Computed values

Ru2Pt (space group P-62m) | HSE | calculated energy gap 0.00 eV
GeSeTe (25% Te) (space group Pnma), random solid solution | HSE | calculated minimum vertical gap between the valence and conduction bands 1.18 eV
Ba3ZnSb2O9 (space group P-3m1) | r²SCAN | square root of the c-axis mean-square displacement (MSD) of O at 298 K 0.088 Å | rms vibrational amplitude of oxygen in a direction perpendicular to c at 298 K 0.088 Å
PtScF6 (space group P-1) | r²SCAN | calculated energy gap 1.63 eV
CrSi2 (space group Fddd), (001) surface, no spin | r²SCAN | WF 4.14 eV; vs measured: CrSi2 (P6222): work function = 3.78 eV
PdRh2Te6 (space group P-31m) | r²SCAN+rVV10 | product of resistivity and electron mean free path along the least favourable axis 23.3 ×10⁻¹⁶ Ω m²
KCa3RhO6 (space group R-3c) | r²SCAN with spin–orbit coupling | magnetic anisotropy energy density -7.12 MJ/m³ | magnetocrystalline energy -6.4 meV per magnetic atom
Pd (space group Fm-3m), +1.2% uniaxial strain along [110] | AM05 | electronic DOS in a window of about ±0.2 eV centered on the Fermi energy 2.197 states/eV per atom | average electron speed at the Fermi level 2.972 10⁵ m/s | intraband plasma frequency ω_p (isotropic average) 7.487 eV | orientation-averaged ρλ product 4.037 10⁻¹⁶ Ω m² | E_strain 0.941 meV atom⁻¹ | axial stress under uniaxial loading (tensile positive) 1.620 GPa; vs measured: unstrained Pd (Fm-3m): plasma energy = 6.5 eV (crystalline, Drude range up to 0.16 eV, damping 0.16 eV, optical)
Mg4Cu3Ga (space group P4/mmm) | HSE | volume 16.6 Å³/atom
Ti5Ga (space group Cmmm), +3% uniaxial strain along [001], other dimensions held | SevenNet-0 (machine-learned potential) (remark: doubtful: it relaxed to a cell whose proportions differ from the given one's by over 8%) | E_strain 6.058 meV atom⁻¹ | axial stress under uniaxial loading (tensile positive) 3.755 GPa
La4Ir3Ga (space group Pmm2) | r²SCAN | imaginary dielectric function ε_2 (interband only) at 3 eV 14 | imaginary dielectric function ε_2 (interband only) at 5 eV 8.5
chalcostibite copper antimony disulfide, at 300 K | r²SCAN+rVV10 | lattice thermal conductivity 3.5 W m-1 K-1 | isotopically pure κ_ph 3.5 W m-1 K-1 | lattice thermal conductivity κ_L for 100 nm grains 2.0 W m-1 K-1 | phonon thermal diffusivity D_ph 1.9 mm²/s | C_V per unit volume 1.87 MJ/(m³ K) | heat-capacity-weighted phonon–phonon linewidth in per cent of frequency 3.5; vs measured: thermal conductivity = 1.5 W/(m K) (300 K)
film of Zr3Nb on amorphous SiO2 | r²SCAN (remark: a learned potential made the glass) | eWF 3.613 eV | workfunction of the detached gate metal 3.349 eV | work of adhesion W_ad for rigid separation 3.108 J/m2
Ba2Zn4InSi3 (space group P-4m2) | r²SCAN | NN Zn–Si separation 2.52 Å | NN Zn–In separation 2.72 Å | NN Ba–Si separation 3.38 Å
LaRu2Zn2B (space group P4/mmm) | r²SCAN | imaginary dielectric function ε_2 (interband only) at 3 eV 14 | imaginary dielectric function ε_2 (interband only) at 5 eV 5.6
HfMn2Pd8 (space group C2/m) | r²SCAN | Hf 5d partial density of states at the Fermi level per eV per Hf atom 0.66 | Mn 3d partial density of states at the Fermi level per eV per Mn atom 0.23 | Pd 4d partial density of states at the Fermi level per eV per Pd atom 0.25
8H-zinc sulfide (space group P6_3mc), point defect S_Zn, site 2b at 1/3 2/3 0.75 | r²SCAN with HSE06 band edges | zero-phonon line for hole capture in charge state -1 1.99 eV | E_rel (h⁺ capture at q = -1) 0.96 eV | average vibrational quantum for hole capture by a center of charge -1 21 meV | Huang–Rhys factor S (lower bound, hole capture, q = -1) 45.4 | classical activation energy for non-radiative capture of a hole by the defect with charge -1 0.27 eV | luminescence band maximum for radiative capture of a hole by the defect with charge -1 1.02 eV
Fm-3m VN(100) on Fm-3m SrSe(100) | r²SCAN+rVV10 with HSE06 band edges (remark: this method failed a lab check: a barrier's change between two metals on one substrate) | n-type Schottky barrier 1.30 eV | p-type Schottky barrier 1.64 eV
SiO2 glass, electrons trapped by the film itself | HSE (remark: this method failed its lab check; a learned potential made the glass; HSE06 spreads holes too much in silica) | CTL standard deviation across sites, (-1/-2), relative to E_VBM 0.29 eV | CTL standard deviation across sites, (0/-2), relative to E_VBM 0.19 eV
La3AgSnS7 (space group P63) | r²SCAN | highest polar LO phonon frequency 400 cm^-1
B3NP2 (space group Imm2), +1.2% uniaxial strain along [001] | r²SCAN | first-shell P bond distance (max.) 1.973 Å | average transverse strain -0.215 %
Li2VP2O7 (space group P-1) | r²SCAN+U | ΔE_hull 36 meV atom⁻¹ | density 3.01 g/cc
Sr2Pd5In4 (space group Fmmm) | r²SCAN | σ_abs/V for a small spherical nanoparticle in water at λ = 400–700 nm 26 μm²/μm³ | σ_abs/V for a small spherical nanoparticle in water at λ = 700–1350 nm 5.6 μm²/μm³
chromium hexafluoride (space group R-3) | r²SCAN+rVV10 | hole eff. mass (ab plane) 9.1 m0 | effective mass of holes in the c direction 26 m0